Calculated properties

According to PBEsol, rock-salt lithium fluoride (LiF) has a mean linear expansion coefficient α at room temperature of 30.96 ×10⁻⁶ K⁻¹, a Gruneisen gamma at room temperature of 1.658, a Cp(300 K) of 42.14 J/(mol K) and an entropy at 298.15 K of 34.98 J/(mol K). When it is measured, the linear thermal expansion coefficient is 36 10⁻⁶/K, the Grüneisen parameter is 1.63 (NaCl structure, from thermal data), the heat capacity is 41.9 J/(mol K) (298.15 K) and the standard entropy is 35.9 J/(mol K) (cubic, 298 K).

At the r2SCAN, harmonic level, AsCa3LiO6 (R-3c, rhombohedral) (element: Ca) shows an ω_upper/ω_lower of the lowest phonon gap (r2SCAN, 1 if none) of 1, a zero-point energy (ZPE) calculated with r2SCAN of 66.0 meV/atom, a lattice vibrational entropy (r2SCAN, T = 298 K) of 196 J/(mol K), a Ca phonon band center from r2SCAN of 231 cm^-1, a Ca-sublattice mean force constant at the r2SCAN level of 143 N/m and a single-axis r.m.s. atomic displacement √⟨u²⟩ of Ca at T = 0 K (r2SCAN meta-GGA) of 0.0455 Å.

At the PBEsol, quasi-harmonic to first order, at constant pressure, with the electrons' part, if any level, Al3Hf2 (Fdd2, orthorhombic) shows a Cp at room temperature (PBEsol) of 115.5 J/(mol K).

At the PET-OMAD-S (machine-learned potential) level, sodium iodide (NaI) (Fm-3m, cubic) shows a mean linear expansion coefficient α at room temperature of 44.04 ×10⁻⁶ K⁻¹, a Gruneisen gamma at room temperature of 1.677, a Cp(300 K) of 52.26 J/(mol K) and an entropy at 298.15 K of 99.12 J/(mol K). As measured, it has a linear thermal expansion coefficient of 44.7 10⁻⁶/K (cubic, single crystal), a Grüneisen parameter of 1.71 (high-temperature limit, thermal expansion data), a heat capacity of 54.4 J/(mol K) (1858 data) and a standard entropy of 98.53 J/(mol K) (298 K).

According to PBEsol, monoclinic digallium trisulfide (Ga2S3) has a lowest q = 0 optical phonon frequency ν_opt (minus sign if imaginary) of 67.97 cm^-1, a mean linear expansion coefficient α at room temperature of 9.534 ×10⁻⁶ K⁻¹, a Gruneisen gamma at room temperature of 0.567, a Cp(300 K) of 111.70 J/(mol K) and an entropy at 298.15 K of 143.85 J/(mol K). Measurements on it find a heat capacity of 112.6 J/(mol K) (monoclinic ordered metal-deficient zinc blende, powder, 298 K, Tian-Calvet and relaxation calorimetry) and a standard entropy of 142.8 J/(mol K) (monoclinic ordered metal-deficient zinc blende, powder, 298 K, integration of measured heat capacity).

At the PBEsol level, Al3Pt2 (P-3m1, trigonal) shows a lowest q = 0 optical phonon frequency ν_opt (minus sign if imaginary) of 110.7 cm^-1, a mean linear expansion coefficient α at room temperature of 9.080 ×10⁻⁶ K⁻¹, a Gruneisen gamma at room temperature of 1.908, a Cp(300 K) of 115.25 J/(mol K) and an entropy at 298.15 K of 148.40 J/(mol K).

According to PBEsol, harmonic, NbSnTa (Cmcm, orthorhombic) (element: Sn) has a ratio of upper to lower edge frequency of the lowest phonon band gap (PBEsol, 1 if no gap) of 1, a PBEsol zero-point energy of 27.7 meV/atom, a harmonic lattice entropy at 298 K from PBEsol phonons of 105.3 J/(mol K), a phonon band centre of the Sn sublattice (DFT-PBEsol) of 151 cm^-1, a mean force constant of Sn (PBEsol) of 174 N/m and a Sn RMS thermal displacement per Cartesian direction at 0 K from PBEsol of 0.0327 Å.

At the PBEsol level, B2NP (P-4m2, tetragonal) shows a lowest q = 0 optical phonon frequency ν_opt (minus sign if imaginary) of 400.9 cm^-1, a mean linear expansion coefficient α at room temperature of 3.447 ×10⁻⁶ K⁻¹, a CTE perpendicular to c at room temperature of 4.104 ×10⁻⁶ K⁻¹, a linear thermal expansion coefficient parallel to the c axis at room temperature of 2.133 ×10⁻⁶ K⁻¹, a Gruneisen gamma at room temperature of 0.952 and a Cp(300 K) of 52.16 J/(mol K).

According to PBEsol, quasi-harmonic to first order, at constant pressure, with the electrons' part, if any, CsGaH4 (Pnma, orthorhombic) has a Cp at room temperature (PBEsol) of 95.4 J/(mol K).

According to PET-MAD, harmonic (on a structure that the potential relaxed and DFT didn't), trilead tetraoxide (Pb3O4) (C2/m, monoclinic) has an upper-to-lower edge frequency ratio of the lowest phonon band gap (machine-learning potential, 1 if no gap) of 1.21, a zero-point vibrational energy (ZPVE) from a machine-learning interatomic potential of 44.0 meV/atom, a vibrational entropy at 298 K from a machine-learning potential of 212.1 J/(mol K) and a harmonic phonon heat capacity at 298 K calculated with a machine-learned potential of 151.9 J/(mol K). Measurements on Pb3O4 (P42/mbc) find a heat capacity of 147 J/(mol K) (298 K). Measurements on Pb3O4 (tetragonal, P42/mbc) find a standard entropy of 211 J/(mol K).

According to harmonic phonons (r2SCAN+U, with PBEsol+U's Born charges), Co3Li4O9Ti2 (C2/m, monoclinic) has a r2SCAN+U top-to-bottom frequency ratio of the first phonon gap (1 if gapless) of 1, a vibrational zero-point energy at the r2SCAN+U level of 66.3 meV/atom, a vibrational entropy at 298 K (r2SCAN+U) of 308 J/(mol K) and a r2SCAN+U harmonic constant-volume heat capacity at 298 K of 347 J/(mol K).

According to PBEsol, O8PbSrW2 (I-4, tetragonal) has an average electronic part of the relative permittivity of 4.368, a mean linear expansion coefficient α at room temperature of 12.68 ×10⁻⁶ K⁻¹, a Gruneisen gamma at room temperature of 1.251, a Cp(300 K) of 236.6 J/(mol K), an entropy at 298.15 K of 306.8 J/(mol K) and an isotropically averaged refractive index n(λ → ∞) of 2.090.

According to PBEsol, Sc4SbP3 (Pm-3m) has a mean linear expansion coefficient α at room temperature of 10.70 ×10⁻⁶ K⁻¹, a Gruneisen gamma at room temperature of 1.576, a Cp(300 K) of 183.68 J/(mol K) and an entropy at 298.15 K of 214.64 J/(mol K).

According to PBEsol, quasi-harmonic to first order, at constant pressure, with the electrons' part, if any, GaPt2SiU (P4/nmm, tetragonal) has a Cp at room temperature (PBEsol) of 126.5 J/(mol K).

According to PET-OMAD-S (machine-learned potential), chalcopyrite CGSe (CuGaSe2) (I-42d, tetragonal) has a mean linear expansion coefficient α at room temperature of 8.129 ×10⁻⁶ K⁻¹, a Gruneisen gamma at room temperature of 0.892, a Cp(300 K) of 95.24 J/(mol K) and an entropy at 298.15 K of 147.56 J/(mol K). Experiment gives CuGaSe2 (I-42d) a linear thermal expansion coefficient of 5.2 10⁻⁶/K (chalcopyrite, along c, 300 to 670 K).

At the PBEsol, harmonic level, ScRh2Sn (Fm-3m) shows a ratio of upper to lower edge frequency of the lowest phonon band gap (PBEsol, 1 if no gap) of 1.24, a PBEsol zero-point energy of 29.2 meV/atom and a harmonic lattice entropy at 298 K from PBEsol phonons of 137.2 J/(mol K).